DFT results

When electrons in the conduction band of Ba₂AgScO₄ [P4/mmm, no. 123] is calculated with r2SCAN with spin–orbit coupling, the highest power factor over relaxation time (300 K) is 13 ×10¹⁰ W/(m K² s), the highest power factor over relaxation time (600 K) is 29 ×10¹⁰ W/(m K² s) and the highest power factor over relaxation time (900 K) is 42 ×10¹⁰ W/(m K² s).
We ran DFT-r2SCAN on TiNi₄Zn [F-43m, no. 216] and found that its interband ε2 (3 eV) is 12 and its interband ε2 (5 eV) is 7.9.
When Bi₂SnS₄ [R-3m, no. 166] is calculated with r2SCAN+rVV10, the volume is 25.6 Å³/atom.
When SrGe₆N₈ [Imm2, no. 44] is calculated with DFT-r2SCAN, the bulk modulus is 119 GPa.
We ran HSE06+D3 on TmSb₁₅Br₄₈ [Cm, no. 8] and found that its density is 4.82 g/cm³ and its energy above competing phases is 22 meV/atom.
We ran DFT-r2SCAN on YFeCo₃B [P6/mmm, no. 191] and found that its field gradient Vzz (Fe) is -5.66 ×10²¹ V/m², its field gradient's asymmetry (Fe) is 0.00, its field gradient Vzz (Co) is 3.34 ×10²¹ V/m², its field gradient's asymmetry (Co) is 0.19, its quadrupole coupling size (Co) is 33.9 MHz and its highest NQR line (Co) is 7.24 MHz.
When substitutional Y on the Sr site (Y_Sr) in Sr₃O(CO₄) [I4/mcm, no. 140] (Wyckoff position 8h (0.18, 0.68, 0)) is calculated with r2SCAN with HSE06 band edges, the zero phonon line (hole capture at charge 0) is 5.38 eV, the relaxation energy (hole capture at charge 0) is 1.05 eV, the mean phonon energy (hole capture at charge 0) is 62 meV, the lower bound on the Huang Rhys factor (hole capture at charge 0) is 16.9, the classical barrier to nonradiative capture (hole capture at charge 0) is 4.48 eV and the emission peak if radiative (hole capture at charge 0) is 4.33 eV.
We ran r2SCAN+rVV10 on NaCeCuTe₃ [Cmcm, no. 63] and found that its field gradient Vzz (Na) is -0.26 ×10²¹ V/m², its field gradient's asymmetry (Na) is 0.12, its quadrupole coupling size (Na) is 0.648 MHz, its highest NQR line (Na) is 0.325 MHz, its field gradient Vzz (Cu) is -0.31 ×10²¹ V/m² and its field gradient's asymmetry (Cu) is 0.54.
We ran DFT-HSE06 on KCaTiCl6 [C2/c] and found that its sizes of the largest moments within atomic spheres (Ti) is 0.83 μB.
When BiInO₃ (bismuth indate) [Pnma, no. 62] is calculated with DFT-r2SCAN, the highest polar longitudinal frequency is 594 cm-1.
We ran r2SCAN shifted to the HSE06 gap on Dy2Se3 [Pnma] (remark: 4f levels left out) and found that its computed onset above band gap is 0.69 eV, its onset of direct absorption at 10 per μm is 2.32 eV, its direct absorption at 589 nm is 5.8 per μm and its efficiency of an ideal solar cell 0.5 μm thick by direct absorption is 15.6 %.
When the (100) surface of SnS [I4/m] (5.5 Å film) is calculated with DFT-PBEsol, the surface electron affinity is 3.95 eV. Experiment gives SnS (orthorhombic (GeS-type, Pnma)) a surface electron affinity of 3.78 eV ((100) face, photoemission plus optical absorption).